Simulation summary

Compound  Symmetry  Case  Theory  Remark  Result  measured
orthorhombic RbTiNbO₅  Pnma, No. 62  -  r2SCAN  -  CBM effective mass 1.60 m0  -
cubic ZnS(110)/Mg₂Sn(110) stack  -  -  r2SCAN+rVV10 with HSE06 band edges  -  barrier height for holes going from ZnS to Mg₂Sn -1.70 eV; barrier height for electrons going from Mg₂Sn to ZnS 1.67 eV  -
tetragonal Zr₃Ir  I4̄2m, No. 121  -  r2SCAN  -  G-modulus 27.6 GPa; elastic modulus (E) 77.1 GPa; Poisson's ratio ν 0.40; density 9.30 g/cm3; incompressibility K 126 GPa; Ranganathan–Ostoja-Starzewski anisotropy index 1.4  -
rhombohedral Ta₃Sb(PO₄)₆  R3, No. 146  -  r2SCAN  -  mean Bader atomic volume of tantalum 9.0 Å^3; mean Bader atomic volume of antimony 15.7 Å^3; mean Bader atomic volume of phosphorus 2.8 Å^3; mean Bader atomic volume of oxygen 16.6 Å^3  -
CoRhSi  P4/nmm  -  r2SCAN  -  400–700 nm absorption cross section per volume of a sphere in water in the small-particle limit 12 μm²/μm³; 700–1350 nm absorption cross section per volume of a sphere in water in the small-particle limit 5.2 μm²/μm³  -
rocksalt TaC  -  (110) surface plane, terminated by a half layer of TaC over TaC  r2SCAN  -  surface energy σ 2.53 J/m²  TaC (phase not stated): mean surface energy = 1.29 J/m² (1373 K)
amorphous SnO2  -  N on O's site, mean over sites  HSE06  this method missed its lab check; a learned potential made the glass  vertical transition level (-1 → 0) relative to the valence band maximum 0.68 eV; vertical (Franck–Condon) -1 → 0 transition level below the CBM 1.62 eV  -
InTaO₄(010)/ScAlN₂(010) [wurtzite (10-10)] stack  -  -  r2SCAN+rVV10 with HSE06 band edges  -  barrier height for holes going from InTaO₄ to ScAlN₂ -2.51 eV; barrier height for electrons going from ScAlN₂ to InTaO₄ -1.36 eV  -
orthorhombic Ba₂CuO₃  Immm, No. 71  -  r2SCAN  -  root-mean-square displacement of Ba along one axis at 0 K 0.036 angstrom; root-mean-square displacement of Cu along one axis at 0 K 0.040 angstrom; root-mean-square displacement of O along one axis at 0 K 0.063 angstrom  -
monoclinic PbTcO₄Cl  C2/m, No. 12  -  r2SCAN+rVV10  -  shortest Tc–O distance 1.70 angstrom; shortest Pb–O distance 2.52 angstrom; shortest Pb–Cl distance 2.72 angstrom  -
orthorhombic Tl₂AgBrCl₂  Cmcm, No. 63  -  r2SCAN+rVV10  -  magnitude of C_Q(Br) 105 MHz; highest-frequency Br NQR line 57.5 MHz; EFG V_zz (Cl) 2.05 ×10²¹ V/m²; chlorine electric field gradient (EFG) asymmetry parameter 0.44; magnitude of C_Q(Cl) 4.05 MHz; highest-frequency Cl NQR line 2.09 MHz  -
La5AuSi2  I4/mcm  -  r2SCAN  metallic, and in good metals electrons carry most of the heat  B/G ratio 3.14; P-wave velocity V_P 3.26 km/s; v_t 1.54 km/s; mean acoustic wave velocity 1.73 km/s; Debye temperature (Θ_D) 168 K; minimum lattice contribution to the thermal conductivity 0.37 W/m-K  -
trigonal Au₂Zn₃  P3̄m1, No. 164  -  r2SCAN  -  wavelength of the dip in reflectivity 660 nm; reflectance at the dip minimum 60 %  -
orthorhombic MoO₂F₂  Pmc2₁, No. 26  -  r2SCAN and r2SCAN+rVV10  -  refractive index for light polarized along the a axis 1.389; refractive index for polarisation parallel to the b-axis 1.681; refractive index for light polarized along the c axis 1.705  -
C16H13ClOS  Cc  -  r2SCAN+rVV10  -  effective mass of holes in the b direction 2.6 m0; effective mass of holes in the c direction 8.1 m0  -
C14 HfOs₂  -  -  r2SCAN  -  stiffness matrix element C11 451 GPa; stiffness matrix element C12 219 GPa; stiffness matrix element C13 215 GPa; stiffness matrix element C33 411 GPa; stiffness matrix element C44 78.8 GPa  -
BiNbO4  C2/c  at 300 K  r2SCAN  -  percentage ratio of third-order to harmonic forces under classical thermal sampling 14; percent of heat-carrying phonon scattering due to four-phonon processes 17; coherences' conductivity κ_C as a percentage of total lattice thermal conductivity 37  -
trigonal Bi₄InSe₇  P3̄m1, No. 164  -  r2SCAN+rVV10  -  per-atom electron population of the occupied Bi(6s) states 2.0; Bi 6s-band center vs. E_F (occupied states) -11.23 eV; per-atom electron population of the occupied Bi(6p) states 2.4; per-atom electron population of the occupied In(5s) states 1.3; In 5s-band center vs. E_F (occupied states) -5.02 eV; per-atom electron population of the occupied In(5p) states 1.4  -
tetragonal YZnAsO  P4/nmm, No. 129  chromium atom occupying a zinc lattice site  HSE06  -  ε(0/-) − E_v 0.69 eV; E_c − ε(0/-) 1.10 eV  -
CsFeBr4  Pnma  -  r2SCAN+U+rVV10  -  mean Bader atomic volume of cesium 40.3 Å^3; mean Bader atomic volume of iron 12.3 Å^3; mean Bader atomic volume of bromine 41.6 Å^3  -
triclinic Mo₃(P₂O₇)₂  P1̄, No. 2  -  r2SCAN+U  -  ΔH_f -2.27 eV per atom  -
rhombohedral Cr₂S₃  R3̄, No. 148  -  HSE06  -  calculated band gap 1.34 eV  band gap = 0.98 eV (powder, UV-Vis absorption)
tetragonal K₃BeF₅  I4/mcm, No. 140  -  r2SCAN  -  conduction-band Fröhlich electron–phonon coupling constant 5.13; electron polaron binding energy 215 meV; polaronic electron mass 2.3 m0; average LO phonon energy 39 meV  -
tetragonal Cu₂CdSiSe₄  I4̄2m, No. 121  -  TASK  -  harmonic mean of the directional hole effective masses 0.463 m0  -